formula  symmetry  case  functional  remark  volume [Å^3/atom]  experiment
NbCuZnGa  #47  -  r2SCAN  -  15  -
Sr2ZnMnO2S2  P3m1  -  r2SCAN  -  19  -
CaPb2SnS4  #10  -  mBEEF  -  26  -
Cu3Mg3(AsO4)4  #14  -  r2SCAN  -  12  -
NiAs-type ScTe  #194  uniaxial strain ∥ [11-20]: -0.8%  PBEsol  -  25  -
Mg3SnSSe3  #8  -  r2SCAN  -  22  -
GaAlSe3  #36  (010) plane strained biaxially by +2.4%  r²SCAN+D3(BJ)  -  24  -
EuRhIr  #74  -  r2SCAN  -  18  -
Mg3RhGa2  Immm  -1% uniaxial strain along [100]  HSE06  doubtful: it relaxed to a cell whose proportions differ from the given one's by over 8%  18  -
Pt3Au6ZnHg2  Cmm2  -1% biaxial strain in the (100) plane  r2SCAN  -  17  -
CoPSe  #198  -  r2SCAN  -  14  -
Co4NiAg3  R-3m  -  PET-OMat-S (machine-learned potential)  -  14  -
Cd3HgMn2Te6  #156  -  LDA  not the ground state  32  -
Sr2PtBr  #11  -  r²SCAN+rVV10  -  30  -
SrNi4Ga2  #140  -  r2SCAN  -  15  -
K4WO5  #2  -  r2SCAN  -  18  -
MnNi4Al3  R-3m  -  r2SCAN  -  12  -
NbWSnP  Imm2  -  PET-OMat-S (machine-learned potential)  -  18  -
RhTiRuSe4  Cm  -  r2SCAN  -  18  -
Ba3Si2As4  #15  -  r²SCAN+rVV10  -  30  volume = 30.00 Å³/atom (diffraction)
Mo2Ag2NiAl3  #99  -  PBEsol  -  15  -
VNbRh6  P4/mmm  -  PET-MAD-S 1.6 (machine-learned potential)  -  14  -
Ba2GeSe4  #11  -  PET-OMat-S (machine-learned potential)  -  33  volume = 30.72 Å³/atom (diffraction)
Ga5Al2As5Sb2  #160  -  SG4  -  24  -
ScSbCr2O6  #146  -  PET-OMat-S (machine-learned potential)  not the ground state  12  -
GdPd2Si2  #139  uniaxial strain ∥ [001]: -4.5%  HSE06  -  17  -
Rb3Ce2AcS6  C2/m  -  r²SCAN+rVV10  -  31  -
La3SbO4Cl4  #25  -  r2SCAN  -  19  -
Nb3TiO8  #47  -  PBEsol  -  11  -
rhombohedral graphite (C)  -  -  vdW-DF3-opt1  -  9  volume = 8.74 Å³/atom (diffraction)
Ba2IrPtIn4  #38  -  r2SCAN  -  27  -
Sr2Zn3CdO6  #5  -  AM05  -  13  -